First-principles data

r2SCAN gives tetragonal MnGa3 (space group P42/mnm, No. 136) a bulk modulus of 81 GPa. r2SCAN predicts that monoclinic Li4CaTeI4 (space group C2/m, No. 12) has a bulk modulus of 15 GPa. PET-OMat-S+D3(BJ) (machine-learned potential) predicts that cubic SiF4 (tetrafluorosilane) (space group I-43m, No. 217) has a bulk modulus of 11 GPa. r2SCAN predicts that tetragonal GeSi3 (space group P-4m2, No. 115) has a bulk modulus of 91 GPa. r2SCAN predicts that gunningite (ZnSO4·H2O) has a bulk modulus of 62 GPa. r2SCAN gives monoclinic Y2Zr3N6 (space group C2/m, No. 12) a bulk modulus of 177 GPa. r2SCAN gives Li2O (space group Pnma) a bulk modulus of 81 GPa. Experimentally, Li2O (Pnma) has a bulk modulus of 188 GPa (anti-cottunite). r2SCAN+rVV10 gives monoclinic CdSn2O5 (space group C2/c, No. 15) a bulk modulus of 160 GPa. r2SCAN gives cubic vanadium monocarbide a bulk modulus of 323 GPa. r2SCAN gives orthorhombic HfRhZn (space group Pnma, No. 62) a bulk modulus of 161 GPa. PBEsol predicts that FeNi6B3 (space group P63mc) has a bulk modulus of 247 GPa. HSE06 predicts that cubic BeCu3S4 (space group P-43m, No. 215) has a bulk modulus of 87 GPa. r2SCAN+U predicts that monoclinic Mn5CrO8 (space group C2/m, No. 12) has a bulk modulus of 160 GPa. r2SCAN predicts that Sc2MgIr3 (space group Cmmm) has a bulk modulus of 172 GPa. r2SCAN gives La2ScHfAs4 (space group P2/m) a bulk modulus of 89 GPa. r2SCAN predicts that orthorhombic SrRhSn2 (space group Cmcm, No. 63) has a bulk modulus of 70 GPa. r2SCAN predicts that cubic SnGe7 (space group P-43m, No. 215) has a bulk modulus of 65 GPa. r2SCAN predicts that monoclinic Mg8Ir2Ag (space group C2/m, No. 12) has a bulk modulus of 63 GPa. r2SCAN predicts that cubic NiBe (nickel beryllide) (space group P213, No. 198) has a bulk modulus of 185 GPa. r2SCAN predicts that tetragonal Tb2Ni5C3 (space group P4/mbm, No. 127) has a bulk modulus of 171 GPa. r2SCAN predicts that hexagonal NdRu3B2 (space group P6/mmm, No. 191) has a bulk modulus of 229 GPa. r2SCAN gives alpha-NaVO3 (space group C2/c) a bulk modulus of 37 GPa. r2SCAN+rVV10 predicts that rhombohedral LiBeAl3(NO2)F13 (space group R3m, No. 160) has a bulk modulus of 40 GPa. PET-OMat-S (machine-learned potential) predicts that monoclinic Rb2CN2 (rubidium carbodiimide) (space group C2/m, No. 12) has a bulk modulus of 24 GPa. r2SCAN predicts that V3W (space group Immm) has a bulk modulus of 222 GPa. r2SCAN+rVV10 gives tetragonal CrO2 (chromium dioxide) (space group I4/m, No. 87) a bulk modulus of 136 GPa. Experimentally, CrO2 (P42/mnm) has a bulk modulus of 235 GPa (powder, high-pressure X-ray diffraction). r2SCAN+rVV10 gives orthorhombic CdGaSbS (space group Pca21, No. 29) a bulk modulus of 56 GPa. r2SCAN predicts that rhombohedral BaPtH6 (space group R-3m, No. 166) has a bulk modulus of 34 GPa. r2SCAN predicts that tetragonal Ti4NbCo (space group P4/mmm, No. 123) has a bulk modulus of 134 GPa. r2SCAN gives tetragonal SrPd4Pt2 (space group I4/mmm, No. 139) a bulk modulus of 151 GPa. r2SCAN+U gives rhombohedral CuFe(BO3)2 (space group R-3, No. 148) a bulk modulus of 186 GPa. r2SCAN predicts that orthorhombic Y2MnGe3 (space group Pmm2, No. 25) has a bulk modulus of 80 GPa.